| formula | space group | measured | functional | result |
|---|---|---|---|---|
| Y3RuRh2 | No. 123 | - | r2SCAN | E_above_hull 0.0 meV/atom; cohesive energy (E_coh) 5.63 eV per atom; density of states at the Fermi level 0.38 per eV per atom; unrenormalised electronic heat capacity coefficient 5.34 mJ/(mol K²); ρ_calc 8.03 g cm⁻³ |
| alpha-Sn | Fd-3m | cohesive energy = 3.12 eV per atom (α), density = 5770 kg/m³ (grey, 298 K); Sn (I41/amd): Sommerfeld coefficient = 1.78 mJ/(mol K²) (from the heat capacity) | r2SCAN | E_above_hull 0.0 meV/atom; cohesive energy (E_coh) 3.26 eV per atom; density of states at the Fermi level 0.015 per eV per atom; unrenormalised electronic heat capacity coefficient 0.03 mJ/(mol K²); ρ_calc 5.57 g cm⁻³ |
| MgAl5 | P1 | - | r2SCAN | E_above_hull 62 meV/atom; cohesive energy (E_coh) 3.22 eV per atom; density of states at the Fermi level 0.38 per eV per atom; unrenormalised electronic heat capacity coefficient 5.40 mJ/(mol K²); ρ_calc 2.61 g cm⁻³ |
| RhPd12Au3 | No. 123 | - | r2SCAN | E_above_hull 16 meV/atom; cohesive energy (E_coh) 4.08 eV per atom; density of states at the Fermi level 1.05 per eV per atom; unrenormalised electronic heat capacity coefficient 39.7 mJ/(mol K²); ρ_calc 13.3 g cm⁻³; energy of formation including the spin-orbit interaction -0.032 eV per atom |
| CaScCu2 | P4/mmm | - | r2SCAN | E_above_hull 50 meV/atom; cohesive energy (E_coh) 3.62 eV per atom; density of states at the Fermi level 0.78 per eV per atom; unrenormalised electronic heat capacity coefficient 7.36 mJ/(mol K²); ρ_calc 4.54 g cm⁻³ |
| Rb2Tl2RhO6 | C2/m | - | r2SCAN | E_above_hull 3 meV/atom; cohesive energy (E_coh) 3.65 eV per atom; density of states at the Fermi level 0.30 per eV per atom; unrenormalised electronic heat capacity coefficient 7.8 mJ/(mol K²); ρ_calc 6.97 g cm⁻³; energy of formation including the spin-orbit interaction -1.070 eV per atom |
| Y2RuZn | P4/mmm | - | r2SCAN | E_above_hull 0.0 meV/atom; cohesive energy (E_coh) 4.40 eV per atom; density of states at the Fermi level 0.63 per eV per atom; unrenormalised electronic heat capacity coefficient 5.92 mJ/(mol K²); ρ_calc 6.75 g cm⁻³ |
| FeCo2Zn | No. 123 | - | r2SCAN | E_above_hull 100 meV/atom; cohesive energy (E_coh) 3.94 eV per atom; density of states at the Fermi level 0.40 per eV per atom; unrenormalised electronic heat capacity coefficient 3.80 mJ/(mol K²); ρ_calc 8.57 g cm⁻³ |
| La2Mg2Al15 | R-3m | - | r2SCAN | E_above_hull 6 meV/atom; cohesive energy (E_coh) 3.63 eV per atom; density of states at the Fermi level 0.47 per eV per atom; unrenormalised electronic heat capacity coefficient 21.1 mJ/(mol K²); ρ_calc 3.38 g cm⁻³ |
| FeNiZn2 | No. 123 | - | r2SCAN | E_above_hull 57 meV/atom; cohesive energy (E_coh) 3.18 eV per atom; density of states at the Fermi level 0.41 per eV per atom; unrenormalised electronic heat capacity coefficient 3.84 mJ/(mol K²); ρ_calc 8.41 g cm⁻³ |
| quadruple perovskite DyCu3Mn4O12 | - | - | r2SCAN+U | E_above_hull 4 meV/atom; density of states at the Fermi level 0.14 per eV per atom; unrenormalised electronic heat capacity coefficient 6.8 mJ/(mol K²); ρ_calc 6.65 g cm⁻³; net non-4f magnetic moment 10.00 μB per formula unit |
| CoS2 | No. 12 | CoS2 (Pa-3): Sommerfeld coefficient = 21 mJ/(mol K²) (from the heat capacity, on a single crystal); CoS2 (cattierite, Pa-3): density = 4.82 g/cm³ (298 K, X-ray cell volume) | r2SCAN | E_above_hull 50 meV/atom; cohesive energy (E_coh) 3.96 eV per atom; density of states at the Fermi level 0.20 per eV per atom; unrenormalised electronic heat capacity coefficient 1.41 mJ/(mol K²); ρ_calc 4.77 g cm⁻³ |
| SrCaGa4 | No. 44 | - | r2SCAN | E_above_hull 43 meV/atom; cohesive energy (E_coh) 3.10 eV per atom; density of states at the Fermi level 0.17 per eV per atom; unrenormalised electronic heat capacity coefficient 2.40 mJ/(mol K²); ρ_calc 5.06 g cm⁻³ |
| Ti2MnGe2 | No. 127 | - | r2SCAN | E_above_hull 54 meV/atom; cohesive energy (E_coh) 4.63 eV per atom; density of states at the Fermi level 0.50 per eV per atom; unrenormalised electronic heat capacity coefficient 5.95 mJ/(mol K²); ρ_calc 6.31 g cm⁻³ |
| KCr4O8 | No. 87 | - | r2SCAN+U | E_above_hull 8 meV/atom; density of states at the Fermi level 0.22 per eV per atom; unrenormalised electronic heat capacity coefficient 6.8 mJ/(mol K²); ρ_calc 4.43 g cm⁻³ |
| LiBaPaTe3 | No. 11 | - | r2SCAN+rVV10 | E_above_hull 31 meV/atom; cohesive energy (E_coh) 4.42 eV per atom; density of states at the Fermi level 0.09 per eV per atom; unrenormalised electronic heat capacity coefficient 1.26 mJ/(mol K²); ρ_calc 6.30 g cm⁻³; energy of formation including the spin-orbit interaction -1.376 eV per atom |
| Fe3Ge | No. 225 | - | r2SCAN | E_above_hull 65 meV/atom; cohesive energy (E_coh) 4.48 eV per atom; density of states at the Fermi level 0.71 per eV per atom; unrenormalised electronic heat capacity coefficient 6.68 mJ/(mol K²); ρ_calc 8.38 g cm⁻³ |
| BaRh2Cu | R-3m | - | r2SCAN | E_above_hull 13 meV/atom; cohesive energy (E_coh) 4.34 eV per atom; density of states at the Fermi level 0.90 per eV per atom; unrenormalised electronic heat capacity coefficient 8.52 mJ/(mol K²); ρ_calc 7.44 g cm⁻³ |
| La4Sb2N | No. 139 | - | r2SCAN+rVV10 | E_above_hull 64 meV/atom; cohesive energy (E_coh) 5.22 eV per atom; density of states at the Fermi level 0.61 per eV per atom; unrenormalised electronic heat capacity coefficient 10.08 mJ/(mol K²); ρ_calc 6.59 g cm⁻³; energy of formation including the spin-orbit interaction -1.324 eV per atom |
| Cs3Y2US6 | No. 12 | - | r2SCAN+rVV10 | E_above_hull 6 meV/atom; cohesive energy (E_coh) 4.99 eV per atom; density of states at the Fermi level 0.13 per eV per atom; unrenormalised electronic heat capacity coefficient 3.7 mJ/(mol K²); ρ_calc 4.76 g cm⁻³; energy of formation including the spin-orbit interaction -2.024 eV per atom |
| Ti5MnSb2 | No. 140 | - | r2SCAN | E_above_hull 4 meV/atom; cohesive energy (E_coh) 4.41 eV per atom; density of states at the Fermi level 0.93 per eV per atom; unrenormalised electronic heat capacity coefficient 17.44 mJ/(mol K²); ρ_calc 6.31 g cm⁻³; energy of formation including the spin-orbit interaction -0.444 eV per atom |
| Hf2CS | No. 160 | - | r2SCAN | E_above_hull 18 meV/atom; cohesive energy (E_coh) 7.29 eV per atom; density of states at the Fermi level 0.08 per eV per atom; unrenormalised electronic heat capacity coefficient 0.80 mJ/(mol K²); ρ_calc 11.22 g cm⁻³; energy of formation including the spin-orbit interaction -1.469 eV per atom |
| NbNi6Zn | No. 123 | - | r2SCAN | E_above_hull 0.0 meV/atom; cohesive energy (E_coh) 4.71 eV per atom; density of states at the Fermi level 0.51 per eV per atom; unrenormalised electronic heat capacity coefficient 9.68 mJ/(mol K²); ρ_calc 9.23 g cm⁻³ |
| CuPtCrO6 | No. 15 | - | r2SCAN+U | E_above_hull 175 meV/atom; density of states at the Fermi level 0.44 per eV per atom; unrenormalised electronic heat capacity coefficient 9.27 mJ/(mol K²); ρ_calc 7.36 g cm⁻³; energy of formation including the spin-orbit interaction -0.986 eV per atom |